DFT results

When Ta$_2$TiC$_3$ in Immm is calculated with PET-OMAD-S (machine-learned potential), the lowest optical phonon at the zone centre (negative if imaginary) is 133.2 cm⁻¹, the mean linear thermal expansion coefficient at 300 K is 6.124 10⁻⁶/K, the mean Grüneisen parameter at 300 K is 1.827, the heat capacity at constant pressure at 300 K is 108.96 J/(mol K) and the entropy at 298.15 K is 113.04 J/(mol K).
When MgZnSSe in R3m is calculated with PBEsol, the lowest optical phonon at the zone centre (negative if imaginary) is 55.75 cm⁻¹, the mean linear thermal expansion coefficient at 300 K is 6.699 10⁻⁶/K, the mean Grüneisen parameter at 300 K is 0.711, the heat capacity at constant pressure at 300 K is 91.56 J/(mol K) and the entropy at 298.15 K is 125.40 J/(mol K).
We ran PET-OMAD-S (machine-learned potential) on MgNiAs in F$\bar{4}$3m and found that its lowest optical phonon at the zone centre (negative if imaginary) is 182.7 cm⁻¹, its mean linear thermal expansion coefficient at 300 K is 14.46 10⁻⁶/K, its mean Grüneisen parameter at 300 K is 1.867, its heat capacity at constant pressure at 300 K is 70.89 J/(mol K) and its entropy at 298.15 K is 90.90 J/(mol K).
We ran PET-OMAD-S (machine-learned potential) on defect chalcopyrite CdGa2Se4 in I-4 and found that its lowest optical phonon at the zone centre (negative if imaginary) is 63.92 cm⁻¹, its mean linear thermal expansion coefficient at 300 K is 9.373 10⁻⁶/K, its mean Grüneisen parameter at 300 K is 0.632, its heat capacity at constant pressure at 300 K is 166.95 J/(mol K) and its entropy at 298.15 K is 269.01 J/(mol K). In experiments on it, the linear thermal expansion coefficient is 14 10⁻⁶/K (along a, 300 to 873 K).
We ran PET-OMAD-S (machine-learned potential) on NaAlSi in P4/nmm (at 2 gigapascals) and found that its lowest optical phonon at the zone centre (negative if imaginary) is 133.6 cm⁻¹, its mean linear thermal expansion coefficient at 300 K is 19.51 10⁻⁶/K, its thermal expansion coefficient across the c axis at 300 K is 15.26 10⁻⁶/K, its thermal expansion coefficient along the c axis at 300 K is 28.01 10⁻⁶/K, its mean Grüneisen parameter at 300 K is 1.455 and its heat capacity at constant pressure at 300 K is 69.15 J/(mol K).
When LiMgPdCd in F$\bar{4}$3m is calculated with PET-OMAD-S (machine-learned potential), the lowest optical phonon at the zone centre (negative if imaginary) is 134.6 cm⁻¹, the mean linear thermal expansion coefficient at 300 K is 19.09 10⁻⁶/K, the mean Grüneisen parameter at 300 K is 1.772, the heat capacity at constant pressure at 300 K is 94.92 J/(mol K) and the entropy at 298.15 K is 133.72 J/(mol K).
When RuRhNiAl$_3$ in P4mm is calculated with PBEsol, the lowest optical phonon at the zone centre (negative if imaginary) is 121.8 cm⁻¹, the mean linear thermal expansion coefficient at 300 K is 8.860 10⁻⁶/K, the mean Grüneisen parameter at 300 K is 1.821, the heat capacity at constant pressure at 300 K is 135.54 J/(mol K) and the entropy at 298.15 K is 147.42 J/(mol K).
When stishovite (silicon(IV) oxide) (SiO2) is calculated with LDA, the lowest optical phonon at the zone centre (negative if imaginary) is 216.9 cm⁻¹, the mean linear thermal expansion coefficient at 300 K is 3.675 10⁻⁶/K, the thermal expansion coefficient across the c axis at 300 K is 4.449 10⁻⁶/K, the thermal expansion coefficient along the c axis at 300 K is 2.127 10⁻⁶/K, the mean Grüneisen parameter at 300 K is 1.147 and the heat capacity at constant pressure at 300 K is 41.52 J/(mol K). Measurements on it find a linear thermal expansion coefficient of 8 10⁻⁶/K (stishovite, along a, 291 to 773 K), a linear thermal expansion coefficient of 4.1 10⁻⁶/K (stishovite, along c, 298 to 673 K), a Grüneisen parameter of 1.273 (stishovite, single crystal, 298 K, Hill average from single-crystal constants, Brillouin scattering) and a heat capacity of 43.23 J/(mol K) (stishovite, 298 K).
We ran PBEsol on yttrium orthotantalate (YTaO$_4$) in I4$_1$/amd and found that its lowest optical phonon at the zone centre (negative if imaginary) is 85.70 cm⁻¹, its mean electronic relative permittivity is 3.950, its mean linear thermal expansion coefficient at 300 K is 3.355 10⁻⁶/K, its mean Grüneisen parameter at 300 K is 0.618, its heat capacity at constant pressure at 300 K is 116.82 J/(mol K) and its entropy at 298.15 K is 138.78 J/(mol K). In the lab, YTaO4 (C2/c) shows a linear thermal expansion coefficient of 10 10⁻⁶/K (polycrystal, 298 to 1673 K, push-rod dilatometry). In the lab, YTaO4 (M' monoclinic, P2/c) shows a standard entropy of 115.6 J/(mol K) (powder, 298 K, cryogenic heat capacity measurements).
We ran PET-OMAD-S (machine-learned potential) on 2H-silver gallate (AgGaO2) and found that its lowest optical phonon at the zone centre (negative if imaginary) is 33.01 cm⁻¹, its mean linear thermal expansion coefficient at 300 K is 8.543 10⁻⁶/K, its thermal expansion coefficient across the c axis at 300 K is 11.18 10⁻⁶/K, its thermal expansion coefficient along the c axis at 300 K is 3.281 10⁻⁶/K, its mean Grüneisen parameter at 300 K is 1.316 and its heat capacity at constant pressure at 300 K is 81.08 J/(mol K).
When PdMgF$_6$ in R$\bar{3}$ is calculated with PBEsol, the lowest optical phonon at the zone centre (negative if imaginary) is 136.7 cm⁻¹, the mean linear thermal expansion coefficient at 300 K is 20.72 10⁻⁶/K, the mean Grüneisen parameter at 300 K is 0.725, the heat capacity at constant pressure at 300 K is 162.88 J/(mol K) and the entropy at 298.15 K is 171.92 J/(mol K).
When MgZn2Se2Te in P3m1 is calculated with PBEsol, the lowest optical phonon at the zone centre (negative if imaginary) is 36.37 cm⁻¹, the mean linear thermal expansion coefficient at 300 K is 6.417 10⁻⁶/K, the mean Grüneisen parameter at 300 K is 0.665, the heat capacity at constant pressure at 300 K is 142.08 J/(mol K) and the entropy at 298.15 K is 223.26 J/(mol K).
When GaAlN2 in P4/mmm is calculated with PBEsol, the lowest optical phonon at the zone centre (negative if imaginary) is 223.4 cm⁻¹, the mean linear thermal expansion coefficient at 300 K is 9.000 10⁻⁶/K, the thermal expansion coefficient across the c axis at 300 K is 8.935 10⁻⁶/K, the thermal expansion coefficient along the c axis at 300 K is 9.130 10⁻⁶/K, the mean Grüneisen parameter at 300 K is 1.958 and the heat capacity at constant pressure at 300 K is 74.48 J/(mol K).
We ran PBEsol on thortveitite-type indium pyrosilicate (In2Si2O7) and found that its lowest optical phonon at the zone centre (negative if imaginary) is 106.8 cm⁻¹, its mean linear thermal expansion coefficient at 300 K is 2.161 10⁻⁶/K, its mean Grüneisen parameter at 300 K is 0.436, its heat capacity at constant pressure at 300 K is 189.5 J/(mol K) and its entropy at 298.15 K is 189.6 J/(mol K).
When hexagonal tripotassium antimonide (K3Sb) is calculated with PET-OMAD-S (machine-learned potential), the lowest optical phonon at the zone centre (negative if imaginary) is 35.28 cm⁻¹, the mean linear thermal expansion coefficient at 300 K is 42.88 10⁻⁶/K, the thermal expansion coefficient across the c axis at 300 K is 36.46 10⁻⁶/K, the thermal expansion coefficient along the c axis at 300 K is 55.70 10⁻⁶/K, the mean Grüneisen parameter at 300 K is 1.607 and the heat capacity at constant pressure at 300 K is 104.40 J/(mol K).
We ran PBEsol on Ga$_2$AsN in P$\bar{4}$m2 and found that its lowest optical phonon at the zone centre (negative if imaginary) is 104.6 cm⁻¹, its mean linear thermal expansion coefficient at 300 K is 6.563 10⁻⁶/K, its thermal expansion coefficient across the c axis at 300 K is 6.040 10⁻⁶/K, its thermal expansion coefficient along the c axis at 300 K is 7.610 10⁻⁶/K, its mean Grüneisen parameter at 300 K is 0.944 and its heat capacity at constant pressure at 300 K is 86.88 J/(mol K).